Simulation summary

lithium nickel cobalt oxide LiNiCo₃O₈ (space group R-3m) by r2SCAN => formation enthalpy -1.23 eV per atom
technetium phosphide Tc₃P (space group I-42m) by r2SCAN => density 9.95 g cm⁻³, energy above the lowest-energy combination of other phases -25 meV atom⁻¹, cohesive energy Ec 5.92 eV per atom, N(EF) 0.64 per eV per atom
GeBi2Te4 (space group R-3m), sheet, 1 layer by LDA => cleavage energy Ecl 0.28 J m-2
intermetallic La₃Pt₈ (space group P-4m2) by r2SCAN, from the Fermi surface => mean plasma frequency 3.72 eV
beta-NaFeO2-type cadmium germanium nitride by r2SCAN => density 6.74 g cm⁻³, energy above the lowest-energy combination of other phases -7 meV atom⁻¹, cohesive energy Ec 3.74 eV per atom
vanadium zirconium titanium nitride VZrTi₂N₂ (space group Amm2) by r2SCAN => density 5.778 g cm⁻³, average nearest-neighbor distance 2.063 Å, a-axis length 3.063 Å, unit cell dimension b 6.989 Å, unit cell dimension c 7.140 Å, average distance from the V site to its 3 nearest neighbors 2.006 Å
ordered Al₀.₇₅In₀.₂₅P (space group P-43m) by PBEsol => average lattice thermal conductivity at room temperature 29.52 W/mK, isotopically pure lattice thermal conductivity κ_pure at room temperature, averaged over x, y and z 29.59 W/mK
ScB2C2 (space group P4/mbm) by LDA => D(E) averaged from about 0.2 eV below to about 0.2 eV above EF 0.167 states/eV per atom, Voigt–Reuss–Hill shear modulus 126.0 GPa, aggregate Young's modulus Y (VRH) 314.1 GPa, elastic stiffness coefficient c11 610.3 GPa, elastic stiffness coefficient c12 294.5 GPa, elastic stiffness coefficient c13 15.64 GPa
β-cristobalite SiO2 (space group I-42d) by revPBE => cell volume per atom 14.7 Å³ per atom; vs experimental value: SiO2 (P3221): volume = 12.54 Å³/atom (diffraction)
MnIrAs (space group Pnma), double counting: fixed, kelvin: 600 by PBEsol+DMFT at 600 K with a fixed double counting => magnetic-ion character at the poorer band edge in DMFT, set to 0 if gapless or if a wide band determines the gap 0.0 %
rocksalt hafnium nitride (space group Fm-3m), under 3 GPa by PBEsol => a-axis length 4.475 Å, density 14.26 g cm⁻³, average nearest-neighbor distance 2.238 Å, min. N–1NN distance 2.238 Å, longest N–X distance (X = first-shell neighbor) 2.238 Å, ΔV/V0 -1.000 %; vs experimental value: HfN (Fm-3m) at ambient pressure: density = 14 g/cm³; HfN (rock-salt, Fm-3m) at ambient pressure: a = 4.525 Å
FePS (space group P2₁/c) by r2SCAN => cell volume per atom 13.2 Å³ per atom
cubic praseodymium(III) oxide by r2SCAN (remark: 4f moments left out) => net magnetic moment μ 0.00 μB per atom
Mg3Au (space group P63/mmc) by PBE => net magnetic moment μ 0.00 μB per atom
zincblende indium phosphide (space group F-43m), -2.25% axial strain in the [001] direction by PET-OMat-S (machine-learned potential) => average lattice thermal conductivity at room temperature 66.70 W/mK, κph(300 K) perpendicular to the c axis 66.57 W/mK, κph ∥ c at room temperature 66.95 W/mK, isotopically pure lattice thermal conductivity κ_pure at room temperature, averaged over x, y and z 67.29 W/mK; vs experimental value: InP (F-43m): thermal conductivity = 0.68 W/(cm K) (300 K, n-type); unstrained InP (cubic, F-43m): thermal conductivity = 70 W/(m K); unstrained InP (zincblende, F-43m): thermal conductivity = 70 W/(m K) (298 K)
enargite-type copper thiophosphate by the study of doping limits (r2SCAN+rVV10, against HSE06's band edges) => p-type Fermi-level pinning energy above the valence-band maximum -1.19 eV, n-type Fermi-level limit below EC 1.09 eV
hcp scandium (space group P6₃/mmc), -1.5% axial strain in the [0001] direction by PBEsol => cell volume per atom 23.4 Å³ per atom; vs experimental value: unstrained Sc (P63/mmc): volume = 24.81 Å³/atom (diffraction)
thallium iron vanadium sulfide Tl₂FeVS₄ (space group P4₂22) by r2SCAN => maximum altermagnetic splitting ΔE_max 0.49 eV, mean altermagnetic band splitting 0.091 eV, stabilization energy of the best altermagnetic state over the best non-altermagnetic state 1.1 meV per magnetic atom
lanthanum iridium boride LaIr₃B₂ (space group P6/mmm) by PBE => D(E) averaged from about 0.2 eV below to about 0.2 eV above EF 0.376 states/eV per atom
cesium indium oxide CsInO (space group C2/m) by r2SCAN+rVV10 => pressure derivative of the average refractive index (dn/dP) 31.89 10⁻³ per GPa, maximum stress-optic coefficient 40.42 per TPa, maximum acousto-optic figure of merit M2 for longitudinal waves 80.6 10⁻¹⁵ s³/kg
Bi2InS4Cl (space group C2/m) by HSE06 => theoretical minimum direct energy gap 2.38 eV
0.65-micron-thick Ga₄As₃Sb with 1E15/cm³ doping by VASP (mBJ) => breakdown voltage 20.0 V, log10 tunnel current at BV -8.42 A/cm², ionization threshold energy for electrons 2.62 eV, electron drift velocity at the onset of breakdown 0.416 10⁷ cm/s
cubic VFeSb by r2SCAN+rVV10 => density 7.73 g cm⁻³, cohesive energy Ec 4.35 eV per atom, N(EF) 0.12 per eV per atom
sodium indium tin telluride NaInSnTe₄ (space group I-4) by r2SCAN => theoretical minimum direct energy gap 1.84 eV